DFT results

As measured, BaPd2As2 (P4/mmm) has a Sommerfeld coefficient of 4.79 mJ/(mol K²) (from 0.45 to 5 K, from the heat capacity, on a single crystal).
Q: What does r²SCAN give for BaPd2As2 [P2_1/m]?
A: The hull distance is 16 meV per atom, the cohesive energy per atom is 4.03 eV atom⁻¹, the D(E_F) is 0.54 per eV per atom, the Sommerfeld constant without mass enhancement is 6.40 mJ/(mol K²) and the volumetric mass density is 7.84 g cm⁻³.